hexagonal K3Bi (P63/mmc): theory against experiment

Volume: calculated: PET-MAD-S 1.6 (machine-learned potential) 43.46 Å³/atom; PBE 46.37 Å³/atom; PBEsol 44.12 Å³/atom; PET-OMAD-S (machine-learned potential) 44.05 Å³/atom; r²SCAN+rVV10 44.12 Å³/atom; r2SCAN 45.22 Å³/atom; PET-OMAD-S+D3(BJ) (machine-learned potential) 40.3 Å³/atom; revPBE 48.26 Å³/atom; PW91 45.72 Å³/atom; HSE06 45.55 Å³/atom; CHGNet 0.3.0+D3(BJ) (machine-learned potential) 43.36 Å³/atom; LDA 41.03 Å³/atom; optB86b-vdW 44.02 Å³/atom | measured: 45.17 Å³/atom (diffraction)
Lattice constant c: calculated: PBEsol 10.88 Å; r2SCAN 10.95 Å; HSE06 10.99 Å; PBE 11.06 Å | measured: 10.955 Å (LT, Na3As type); 10.933 Å (Na3As type, low-temperature phase, below 673 K); 10.95 Å (DO18)
Entropy at 300 K: calculated: PBEsol 215.1 J/(K mol K3Bi); PET-OMAD-S (machine-learned potential) 214 J/(K mol K3Bi) | measured: 198 J/(mol K) (standard entropy, 298 K)
Density: calculated: PBEsol 3.07 g/cm³; HSE06 2.97 g/cm³; PBE 2.903 g/cm³; optB86b-vdW 3.08 g/cm³; r²SCAN+rVV10 3.07 g/cm³; r2SCAN 2.99 g/cm³ | measured: 2.98 g/cm³ (hexagonal, calculated (X-ray) density)
Formation energy: calculated: HSE06 -0.436 eV/atom; PET-OMAD-S+D3(BJ) (machine-learned potential) -0.408 eV/atom; optB86b-vdW -0.426 eV/atom; r2SCAN -0.511 eV/atom; PBE -0.388 eV/atom; PW91 -0.479 eV/atom; PBEsol -0.381 eV/atom; r²SCAN+rVV10 -0.507 eV/atom; PET-MAD-S 1.6 (machine-learned potential) -0.437 eV/atom; PET-OMAD-S (machine-learned potential) -0.381 eV/atom | measured: -226.5 kJ/mol, or -0.5869 eV/atom (formation enthalpy); -54.1 kcal/mol, or -0.587 eV/atom (formation enthalpy, Na3Bi type, 298 K)
Lattice constant a: calculated: PBE 6.224 Å; PBEsol 6.122 Å; r2SCAN 6.174 Å; HSE06 6.189 Å | measured: 6.178 Å (LT, Na3As type, phase stable below 673 K); 6.19 Å (Na3As type); 6.191 Å (LT, Na3As type)